Computed values

Na2C2 (space group Immm) by r²SCAN => hole mass along the b-axis 1.1 mₑ, mh* along a 7.0 mₑ, hole effective mass along the c axis 44 mₑ
orthorhombic ordered LaGe0.5Si0.5 (space group Pmc2_1, No. 26) by GGA-PBEsol => formation energy from the elements -0.81 eV atom⁻¹
Heusler Co2MnGa (space group Fm-3m, No. 225) by DFT-LDA => magnetization M 1.01 μB/atom [observed: saturation moment per atom = 1.018 μB (single crystal, 5 K, SQUID magnetometry)]
tetragonal Y2MgFeC (space group P4/mmm, No. 123) by r²SCAN => formation energy from the elements -0.20 eV atom⁻¹
monoclinic Au8InGa2 (space group C2/m, No. 12) by r²SCAN => unsigned quadrupole coupling constant (QCC) of Ga 11.8 MHz, highest Ga NQR frequency 6.79 MHz
monoclinic Nb9WO25 (space group C2, No. 5) by r²SCAN+U => elastic tensor component C46 0.0 GPa
tetragonal BiCuOSe (space group P4/nmm, No. 129) by SCAN => formation energy from the elements -0.61 eV atom⁻¹
tetragonal ordered Ta0.5Nb0.5C (space group P4/nmm, No. 129), (100) face, slab thickness = 4.7 Å by r²SCAN => electron work function 4.05 eV
orthorhombic Cs2AgF4 (space group Cmce, No. 64) by optB86b-vdW => lattice parameter a 14.392 Å, unit cell dimension b 6.392 Å, lattice parameter c 6.392 Å
C15H15MnN4O5 (space group P-1) by r²SCAN+rVV10 => nearest-neighbour bond length d(C–H) 1.08 Å, nearest-neighbour bond length d(C–O) 1.15 Å, nearest-neighbour bond length d(C–N) 1.34 Å, nearest-neighbour bond length d(Mn–C) 1.76 Å
rhombohedral CsScIn2I6 (space group R3, No. 146) by r²SCAN+rVV10 => average QTAIM atomic volume of Cs 42.1 Å^3, average QTAIM atomic volume of Sc 11.7 Å^3, average QTAIM atomic volume of In 31.4 Å^3, average QTAIM atomic volume of I 53.1 Å^3
orthorhombic Ca2Ni3N2 (space group Cmce, No. 64) by r²SCAN => unsigned quadrupole coupling constant (QCC) of N 0.737 MHz, highest N NQR frequency 0.686 MHz